Calculations on tetragonal YAgS2 (space group I4_1md) with DFT (r2SCAN) yield a volume of 22.0 Å³/atom.
Calculations on a neutral missing Ni atom in cubic Mg3TiNi2 (space group Fd-3m) (in the nickel-rich limit) with DFT (r2SCAN) yield an E_form of 1.89 eV.
With DFT (r2SCAN), we obtain for LiScPdGe (space group F-43m) (at 600 K) a 3rd-order/2nd-order force ratio in percent for thermal displacements with classical statistics of 22, a 4ph percentage of the scattering rate of heat-carrying modes of 12 and a coherence contribution to lattice thermal conductivity in percent of 5.
Calculations on orthorhombic CaMgZn (space group Amm2) with DFT (r2SCAN) yield a shear modulus G of 23 GPa and a Young's modulus of elasticity of 57 GPa.
With r2SCAN shifted to the HSE06 gap, we obtain for HgGaF6 (space group P-1) a refractive index at 589 nm in a direction 60° from the b axis of 1.48, a n (λ = 589 nm, E at 27° to c) of 2.32 and a refractive index for 589 nm light polarised at an angle of 34° to the a-axis of 2.60.
With DFT (r2SCAN), we obtain for trigonal Rh2PtZn3 (space group P-3m1) an elastic constant C11 of 327 GPa, an elastic constant C12 of 143 GPa, an elastic constant C13 of 125 GPa, an elastic constant C33 of 346 GPa, an elastic constant C44 of 72.4 GPa and an elastic constant C14 of 26.8 GPa.
Calculations on monoclinic SbOSe (space group C2/m) with the Bethe-Salpeter equation (on r2SCAN's bands) yield a Bethe-Salpeter binding energy E_b of the first singlet exciton of 0.241 eV, an energy spacing from the lowest singlet exciton (S_1) to the first nondark one of 0.000 meV and an energy of the lowest singlet exciton relative to the lowest triplet of 264.5 meV.
With hybrid DFT (HSE06), we obtain for OsOF3 (space group P212121) a computed energy gap of 2.15 eV.
Calculations on La3Mn4AmO12 (space group Pm) with hybrid DFT (HSE06) yield a maximum magnitude of the atomic-sphere moment μ(Am) of 5.44 μB and a maximum magnitude of the atomic-sphere moment μ(Mn) of 3.41 μB.
With DFT (PBEsol), we obtain for orthorhombic CrMn3Ni2 (space group Amm2) ((001) biaxial strain, ε = +2.4%) an electronic DOS in a window of about ±0.2 eV centered on the Fermi energy of 1.426 states/eV per atom and a direction-averaged in-plane stress σ_ip (positive for tension) of 9.992 GPa.
With PBE0, we obtain for C on O's site next to Mg on Si's site in alpha-quartz SiO2 (space group P3221) (remark: C_O–Mg_Si(-3) may not be converged; C_O–Mg_Si(-4) may not be converged) a (−3/−4) defect level above the top of the valence band of 8.08 eV.
With DFT (r2SCAN), we obtain for orthorhombic Nb3CrRu2 (space group Cmmm) an ε_2^inter(0.5 eV) of 86, an ε_2^inter(0.75 eV) of 54, an ε_2^inter(1 eV) of 42, an ε_2^inter(1.25 eV) of 36, an ε_2^inter(1.5 eV) of 36 and an ε_2^inter(2 eV) of 42.
Calculations on orthorhombic La3NiGe2 (space group Pnma) with DFT (r2SCAN) yield a ΔH_f of -0.81 eV/atom.
With r2SCAN with independent particles and HSE06's gap, at long wavelengths, we obtain for MgZnO2 (space group P3m1) (gap: HSE06, wavelength: 589, thickness: 500) an index of refraction n(λ → ∞) at the independent-particle level of 1.77 and a Δn(ω→0) in the IPA of 0.001.
With r2SCAN+rVV10 with HSE06 band edges, we obtain for TiN(001) on SrF2(110) (fluorite structure) an electron injection barrier of 2.10 eV.
Calculations on CsRb2EuF6 (space group C2/m) with r2SCAN shifted to the HSE06 gap yield an absorption threshold for vertical transitions at α = 1 μm⁻¹ of 7.13 eV, a computed energy difference ΔE (absorption onset minus band gap) of 1.91 eV, an absorption threshold for vertical transitions at α = 10 μm⁻¹ of 8.16 eV, a 589 nm absorption coefficient due to k-conserving transitions of 0.00 per μm and an ideal solar cell efficiency for a 0.5 μm thick absorber with direct absorption only of 0.0 %.
Calculations on triclinic Na6Cu9(PO4)8 (space group P-1) with r2SCAN+U yield an energy above the convex hull of 0.0 meV/atom and a density ρ of 3.90 g/cm3.
Calculations on tetragonal CoMnCrO4 (space group P4_122) (at 600 kelvin) with r2SCAN+U yield a frequency at 50% cumulative lattice thermal conductivity of 78 1/cm and a frequency at 90% cumulative lattice thermal conductivity of 153 1/cm.
With DFT (r2SCAN), we obtain for antiperovskite Fe3SnC a volume-normalized absorption cross section of a small nanosphere in water (400–700 nm) of 12 μm²/μm³ and a volume-normalized absorption cross section of a small nanosphere in water (700–1350 nm) of 5.8 μm²/μm³.
Calculations on trigonal Mn4Fe2Ga3(01-13) surface (space group P-3m1) with DFT (r2SCAN) yield a surface formation energy of 1.46 J m-2.
Calculations on a film with its surfaces parallel to the (001) planes of TiPdP (ca. 11 Å thick, in the ordered crystal's own setting, outermost Ti sites occupied by V) with DFT (r2SCAN) (remark: doubtful) yield a work function of 4.38 eV.
Calculations on ZrPdNiGe (space group F-43m) with HSEsol yield a lowest zone-centre optic mode frequency (negative when imaginary) of 77.78 1/cm.
With DFT (r2SCAN), we obtain for cubic ErV2Al20 (space group Fd-3m) a volume of 16.1 Å³/atom. As measured, ErV2Al20 (Fd-3m) has a volume of 16.63 Å³/atom (diffraction).
With DFT (r2SCAN), we obtain for tetragonal Ir6CuBeGa4 (space group P4mm) a density ρ of 15.80 g/cm3, a cohesive energy of 5.55 eV/atom and a total DOS at the Fermi energy of 0.259 per eV per atom.